| formula | space group | system | theory | remark | result | expt. |
|---|---|---|---|---|---|---|
| B1 Fe6 Ga2 | P-62m, No. 189 | (11-20) face, 2 Fe termination above Ga2B | DFT-r2SCAN | - | WF 4.06 eV | - |
| Bi1 Co2 O6 | P-31m, No. 162 | - | DFT-r2SCAN | - | K0 127 GPa | - |
| Al1 As4 B1 Ga6 N4 | P1, No. 1 | - | PET-OMat-S (machine-learned potential) | - | K0 92 GPa | - |
| La2NiTcO6 | P21/c | - | DFT-r2SCAN | - | max. atomic moment 1.57 μB; magnetisation μ0M 0.00 T; energetic preference for ferromagnetism over the lowest-lying alternative ordering -119 meV per magnetic atom | - |
| RbTlI4 | Pnna | start: r²SCAN | G0W0 from r²SCAN | - | minimum direct band gap Eg (G0W0 on r2SCAN) 3.45 eV; energy of the minimum direct gap above Eg in r²SCAN-based G₀W₀ 0.00 eV | - |
| Fe1 Mo8 Ta1 | P4/m, No. 83 | (121) face | DFT-r2SCAN | - | surface energy 2.93 J/m² | - |
| Ba1 Br6 Ge2 | C2/m, No. 12 | with the lattice vectors of PbGe2Br6 | GW (G0W0 from HSE06) | - | computed electronic band gap 3.97 eV | - |
| Ni1 S1 Te1 | Pmn21, No. 31 | - | DFT-r2SCAN | - | sulfur electric field gradient (Vzz) 14.3 ×10²¹ V/m²; S quadrupolar asymmetry parameter ηQ 0.13; abs(CQ) for S 24.1 MHz; highest pure quadrupole resonance frequency of sulfur 12.1 MHz | - |
| Ga2 Te1 | P-1, No. 2 | - | r²SCAN+rVV10 | - | density ρ 5.64 g/cm³; formation energy with respect to competing phases 48 meV per atom; cohesive energy 3.08 eV atom⁻¹; density of states at the Fermi level 0.14 per eV per atom | - |
| ordered In1.5Ga0.5O3 | R-3, No. 148 | - | DFT-r2SCAN | - | ΔE(VB1–VB2) 0.00 eV | - |
| low-temperature tetragonal La2NiO4 | - | - | r²SCAN+U | - | shear modulus of elasticity 54.7 GPa; Young's modulus 145 GPa; Poisson's ratio σ 0.32; density ρ 6.95 g/cm³; bulk modulus B 134 GPa; Ranganathan–Ostoja-Starzewski anisotropy index 2.4 | La2NiO4 (Fmmm): density = 7.02 g/cm³ (powder, 298 K, from literature cell parameters, X-ray density) |
| carbon bisulfide | Cmce, No. 64 | at 3 gigapascals | rVV10 | doubtful | CBM effective mass 0.96 mₑ | - |
| Hf1 Sb1 Zr1 | Pnma, No. 62 | - | DFT-r2SCAN | - | maximum ρλ over the transport axes 23.1 ×10⁻¹⁶ Ω m² | - |
| ordered CdSe0.2Te0.8 | I-4m2, No. 119 | - | DFT-HSE06 | - | computed smallest valence-to-conduction band gap at the same k-point 1.409 eV; G_VRH 15.06 GPa; aggregate Young's modulus Y (VRH) 40.30 GPa; elastic stiffness constant C11 65.94 GPa; elastic stiffness constant C12 23.58 GPa; elastic stiffness constant C13 35.24 GPa | CdSe0.2Te0.8 (alloy, F-43m): band gap = 1.43 eV (photoluminescence) |
| Bi2 O6 Pb1 Sr1 | R3, No. 146 | - | BEEF-vdW | doubtful: it includes the strain energy of another functional's geometry | formation energy -1.51 eV atom⁻¹ | - |
| Ta5Mo2 | C2/m | - | DFT-r2SCAN | - | N(EF) 0.80 per eV per atom | - |